{"formula": "scandium monosulfide (ScS)", "sg": "P-6m2, no. 187", "case": "spin-orbit: if heavy", "experimental value": "ScS (Fm-3m): Sommerfeld coefficient = 5.16 mJ/(mol K²) (below 9 K, from the specific heat, on a polycrystal)", "xc": "r²SCAN with the coupling to phonons", "electronic heat capacity coefficient calculated with r2SCAN, after any correction for spin-orbit interaction [mJ/(mol K²)]": 3.78}